Computed values

PtGe7SeTe7 in Cm was studied in PET-OMat-S (machine-learned potential), where its mean atomic volume equals 27.0 Å³ per atom.

spinel CoFe2O4 was studied in r²SCAN+U, where its magnetic moment per atom equals 1.00 μ_B/atom. In the lab, it shows a saturation moment per atom of 0.529 μB (spinel).

InGaSe3 in Cmc2_1 was studied in rVV10 (remark: without LO-TO splitting), where its top zone-centre optical mode equals 254 cm^-1.

MnCrTi(PO4)3 in R3c was studied in r²SCAN+U, where its F_vib(50 K) equals 92 meV per atom, its F_vib(100 K) equals 91 meV per atom, its F_vib(200 K) equals 84 meV per atom, its F_vib(298 K) equals 71 meV per atom, its F_vib(600 K) equals -1 meV per atom and its F_vib(1000 K) equals -147 meV per atom.

Within GGA-PBEsol, ZrVB4 in Immm (remark: without LO-TO splitting) is found to have a top zone-centre optical mode of 875 cm^-1.

LaY2AlN in P4/mmm was studied in r²SCAN, where its Y–N nearest-neighbor distance equals 2.41 Å, its La–N nearest-neighbor distance equals 2.52 Å and its La–Al nearest-neighbor distance equals 3.41 Å.

Within HSE, Nb incorporated on the W sublattice in Ag6W3O8(TeO3)4 in C2/c (8f site at (0.16, 0.31, 0.34)) (remark: further charges may be stable) is found to have a (-/0) charge transition level above the VBM of 0.62 eV and a (-/0) charge transition level below the CBM of 3.27 eV.

Within r²SCAN with HSE06's shift, amorphous Hf94Mg6 oxide (remark: a learned potential made the glass) is found to have a calculated Tauc gap of 5.511 eV and a refractive index at 633 nm of 2.077.

Within r²SCAN, a-Fe55Hf17B8P20 (at.%) (remark: a learned potential made the glass) is found to have a ρ of 8.696 g/cm³ and a formation energy E_f of -0.289 eV per atom.

Within r²SCAN, Zr3PbO in Cmcm is found to have a second-order elastic constant C44 of 27.2 GPa, a second-order elastic constant C55 of 57.4 GPa and a second-order elastic constant C66 of 84.7 GPa.

CaCuN in P4_2/mmc was studied in HSE, where its calculated lowest direct bandgap equals 1.43 eV and its calculated band gap with SOC equals 1.37 eV.

Within r²SCAN, GdNi12B6 in R-3m is found to have a Gd-5d N(EF) per eV per Gd atom of 0.40, a Gd-4f N(EF) per eV per Gd atom of 0.031, a Ni-3d N(EF) per eV per Ni atom of 0.51 and a B-2p N(EF) per eV per B atom of 0.28.

Within HSE, Cs2KPa3S8 in Cm is found to have a calculated energy gap of 0.78 eV.

RbB3N2H12 in P2_1/c was studied in r²SCAN, where its zz component of the Rb electric-field-gradient tensor in its principal axis system equals 1.59 ×10²¹ V/m², its Rb-site field-gradient asymmetry parameter equals 0.47, its absolute value of the nuclear quadrupole coupling constant of rubidium equals 5.12 MHz and its frequency of the uppermost Rb NQR line equals 2.65 MHz.

P on Se's site in BaSe2 in C2/c (in the growth that favours it most) was studied in r²SCAN+rVV10 with HSE06 band edges, where its formation energy with the Fermi level at midgap equals 2.21 eV.

Ca3Pd2As4 in C2/m was studied in r²SCAN, where its 4d-projected electron count per Pd site in the occupied bands equals 9.4, its Pd 4d-band center vs. EF (occupied states) equals -3.24 eV, its 4s-projected electron count per As site in the occupied bands equals 1.7, its As 4s-band center vs. EF (occupied states) equals -11.36 eV, its 4p-projected electron count per As site in the occupied bands equals 4.0 and its As 4p-band center vs. EF (occupied states) equals -3.48 eV.

MgCoSi2O6 in C2/c was studied in r²SCAN+U, where its average Bader charge of Mg equals 1.77 e, its average Bader charge of Co equals 1.46 e, its average Bader charge of Si equals 3.33 e and its average Bader charge of O equals -1.65 e.

Within r²SCAN, Li2PbIrCl8 in P2/m is found to have a mean atomic volume of 23.4 Å³ per atom.

Within r²SCAN, InSbS3 in Pnma is found to have an average electronic dielectric constant of 8.40, an average static dielectric constant of 26.3, a mean energy ⟨ħω⟩ of the polar phonon modes of 26 meV and a ⟨ħω_ph⟩ of 23 meV.

Within HSE, β-PbO(201) surface (Pb-terminated, with a half-occupied layer of O and Pb beneath, from the bulk band edges) is found to have a conduction band minimum below the vacuum level of 2.55 eV.

Within r²SCAN, Ca4RuO6(01-12) surface in R-3c (terminated by a half-occupied layer of Ca, with O beneath, from the bulk band edges) (remark: The ionisation energy lies outside the usual range, so it may be wrong) is found to have a surface ionisation energy of 1.37 eV.

Mg2Pd5Al in Pbam was studied in r²SCAN, where its real permittivity ε′ at 633 nm equals -13 and its dielectric loss factor ε″ at 633 nm wavelength equals 18.

Within r²SCAN+rVV10, a neutral vacant Sn site in La3PtSn in Pnma is found to have a net magnetic moment of the vacancy supercell relative to the pristine supercell of 0.00 μ_B.

Within HSE, 1T-MnSe2 in P-3m1 is found to have a calculated energy gap of 0.00 eV.

BiCoTeO6 in P-31c was studied in r²SCAN+U, where its relative weight of four-phonon processes in the scattering of heat-conducting phonons at 300 K (r2SCAN+U Boltzmann transport) equals 6.9 %.

Within r²SCAN, Ruddlesden-Popper Ba2SnO4 in I4/mmm is found to have a minimum optical phonon frequency ω_min at the Γ point (imaginary modes negative) of 90.72 cm^-1, a mean high-frequency relative permittivity of 3.990, an orientationally averaged refractive index in the long-wavelength limit of 1.998 and a Δn (ne − no) of 0.027.

AuGaO2 in R-3m (at 600 kelvin) was studied in r²SCAN, where its median mean free path Λ of thermal energy carriers equals 22 nm, its median group velocity of heat-carrying phonons equals 2.8 km s⁻¹ and its median lifetime of the phonons responsible for heat conduction equals 8.5 ps.

A thin (110)-oriented layer of RuPdGa2 (~9 Å thick, outermost Ga replaced by Al) was studied in HSE (remark: doubtful), where its vacuum work function equals 4.83 eV.

Within r²SCAN+rVV10, Li2TeO3 in P-1 is found to have a mean atomic volume of 13.1 Å³ per atom. As measured, Li2TeO3 (C2/m) has a volume of 27.53 Å³/atom (diffraction).

Within r²SCAN, Na2TlW2Mo2O12 in Cm (remark: the magnetic order is undecided) is found to have a highest magnetic moment on any atom of 0.68 μ_B, a magnetisation μ0M of 0.13 T and a ferromagnetic stabilization energy relative to the lowest competing magnetic order of 2 meV per magnetic atom.

Cs3PuO4(OH)2·H2O in P21/c was studied in r²SCAN+U, where its O–H nearest-neighbor distance equals 0.97 Å, its Pu–O nearest-neighbor distance equals 1.87 Å and its Cs–O nearest-neighbor distance equals 3.01 Å.

The (10-10) surface of MnTa4S8 in P63/mmc (ending in Ta over 2 S) was studied in r²SCAN, where its local magnetic moment of the topmost Mn atoms equals 4.03 μ_B.